Calculated properties

Formula; Space group; System; Functional; Remark; Result; experiment
GaLuO3; P63cm, hexagonal; conduction electrons; HSE06 with spin–orbit coupling; -; "Seebeck coefficient at 600 K (doping 1e+18 per cm³) -451 μV/K; Seebeck coefficient at 600 K (doping 1e+19 per cm³) -257 μV/K; Seebeck coefficient at 600 K (doping 1e+20 per cm³) -99 μV/K"; -
C13H14FeO5; P-1, triclinic; -; r²SCAN+rVV10 shifted to the HSE06 gap; -; "refractive index at 589 nm (at 22° from a) 1.73; refractive index at 589 nm (at 37° from c) 1.76; refractive index at 589 nm (at 55° from c) 1.84"; -
LaP3Zn3; Pnma, orthorhombic; -; HSE06; -; calculated band gap 0.55 eV; LaP3Zn3 (hexagonal ScAl3C3-type, P63/mmc): band gap 0.4 eV (powder, UV-Vis diffuse reflectance)
Al2MgPt; Cmcm, orthorhombic; -; r2SCAN; -; "wavelength (dip in reflectance) 450 nm; reflectance (dip in reflectance) 48 %"; -
AsBiCa2K2; P4mm, tetragonal; -0.75% biaxial strain parallel to (001); SevenNet-0 (machine-learned potential); -; "energy relative to the unstrained cell 0.384 meV/atom; mean in-plane stress, positive in tension -0.212 GPa"; -
Cr2Ge2Np; Immm, orthorhombic; -; r2SCAN; -; "electrons per atom (filled shells, Np 6d) 2.4; band centre from the Fermi level (filled shells, Np 6d) -2.90 eV; electrons per atom (filled shells, Np 5f) 4.1; band centre from the Fermi level (filled shells, Np 5f) -0.83 eV; electrons per atom (filled shells, Cr 3d) 5.0; band centre from the Fermi level (filled shells, Cr 3d) -1.88 eV"; -
lithium strontium orthosilicate; I-42m, tetragonal; -; r2SCAN; -; formation energy -2.89 eV/atom; -
Ba2La2NiTe2O12; R-3; -; r²SCAN+U; -; "bulk over shear modulus 1.93; longitudinal sound speed 5.21 km/s; transverse sound speed 2.88 km/s; mean sound speed 3.21 km/s; Debye temperature 400 K; minimum lattice thermal conductivity 1.1 W/(m K)"; -
Fm-3m LaS(100) on P-3m1 BaMg2P2(10-11); -; -; r²SCAN+rVV10 with HSE06 band edges; this method failed a lab check: a barrier's change between two metals on one substrate; "electron barrier 0.16 eV; hole barrier 1.60 eV"; -
CsOPS2; Immm, orthorhombic; -; r²SCAN+rVV10; -; distance to the next valence band 0.04 eV; -
ZnIn2CrF6; I4/mmm; -; r²SCAN+U; -; site moments (Cr) 3.10 μB; -
Cl9Tl3W2; P63/mmc, hexagonal; -; r²SCAN+U+rVV10; -; band centre from the valence band top (filled shells, Cl 3p) -2.91 eV; -
ferric vanadate; C2/m, monoclinic; -; r²SCAN+U; without LO-TO splitting; highest zone-center phonon frequency 924 cm-1; -
TmZn3; Pnma; -; r2SCAN; -; bulk modulus 86 GPa; -
Hg2CdSeTe2; Cm; -; PBEsol; -; volume 32.4 Å³/atom; -
AsBaMn; P4/nmm, tetragonal; -; PBEsol+DMFT; -; "largest lasting moment of a d shell in the paramagnet 2.524 μB; largest instantaneous moment of a d shell 2.970 μB"; -
Bi2Se3 monolayer supported on Hf(0001); -; -; r²SCAN+rVV10; the sheet didn't stay whole; "unrelaxed work of separation 5.32 J/m²; spacing 1.96 Å; work function of the contact 4.60 eV; change of vacuum level on adding the sheet 0.223 eV"; -
CoGeOS; P21/m, monoclinic; -; r²SCAN+rVV10; has imaginary modes; "most imaginary phonon frequency -207 cm-1; highest phonon frequency 672 cm-1; highest longitudinal phonon frequency at gamma 640 cm-1"; -
Li2P2Rb2Sr; R-3m, rhombohedral; -; r2SCAN; -; volume 33.9 Å³/atom; -
BiO3Sr; P21/c, monoclinic; applied [100]–[010] shear of +0.75%; r2SCAN; -; "energy relative to the unstrained cell 0.174 meV/atom; shear stress 0.483 GPa"; -
Y4Pd12Cu; Im-3m; -; r2SCAN; -; "absorption of a small sphere in water (400 to 700 nm) 11 μm²/μm³; absorption of a small sphere in water (700 to 1350 nm) 3.2 μm²/μm³"; -
zinc-blende ZnSe; -; substitutional Li on the Zn site neighboring substitutional In on the Zn site; HSE06; -; binding energy (positive if they attract) (In_Zn(+1) + Li_Zn(-1) → In_Zn–Li_Zn(0)) 0.41 eV; -
V5GeSi2; I4/mcm; (102) surface; PBEsol; -; work function 4.34 eV; -
C10H14N2NiO6; P21, monoclinic; -; r²SCAN+rVV10 shifted to the HSE06 gap; -; "refractive index at long wavelengths 1.62; electronic permittivity 2.62; refractive index at 589 nm 1.64; birefringence at long wavelengths 0.110; birefringence at 589 nm 0.122; Abbe number 37"; -
Rb2LiUSe4; P2/m; -; HSE06; -; calculated least direct gap 1.80 eV; -
interface of β-(In0.125Ga0.875)2O3 with β-Al1.25In0.25Ga0.5O3, pseudomorphic on β-Al0.5Ga1.5O3(010); -; -; a dielectric-dependent hybrid with spin–orbit coupling; -; "electron barrier from the first layer into the second 1.01 eV; calculated first layer's gap 4.89 eV; calculated second layer's gap 6.02 eV"; -
AgHfZn; P4/nmm, tetragonal; -; r2SCAN; -; volume 17.7 Å³/atom; -
NiPt5; P4/mmm; -; r2SCAN; metallic, and in good metals electrons carry most of the heat; "bulk over shear modulus 3.17; longitudinal sound speed 4.30 km/s; transverse sound speed 2.03 km/s; mean sound speed 2.28 km/s; Debye temperature 278 K; minimum lattice thermal conductivity 0.78 W/(m K)"; -
MgCo(OH)2Cl2; P3m1; -; r²SCAN+U+rVV10; -; "energy above hull 30 meV/atom; density 3.13 g/cm³"; -
CaMgGe2O6; C2/c; at 600 K; r2SCAN; -; "frequency below which heat is carried (50%) 73 cm-1; frequency below which heat is carried (90%) 253 cm-1"; -
Ba3GeO; Pnma, orthorhombic; -; r²SCAN+rVV10; -; "electrons per atom (filled shells, Ba 5p) 5.9; band centre from the valence band top (filled shells, Ba 5p) -13.77 eV; electrons per atom (filled shells, Ge 4s) 1.7; band centre from the valence band top (filled shells, Ge 4s) -6.98 eV; electrons per atom (filled shells, Ge 4p) 4.2; band centre from the valence band top (filled shells, Ge 4p) -0.82 eV"; -
Rb3S2TaTe2; Fmm2, orthorhombic; -; HSE06; -; calculated band gap 2.52 eV; -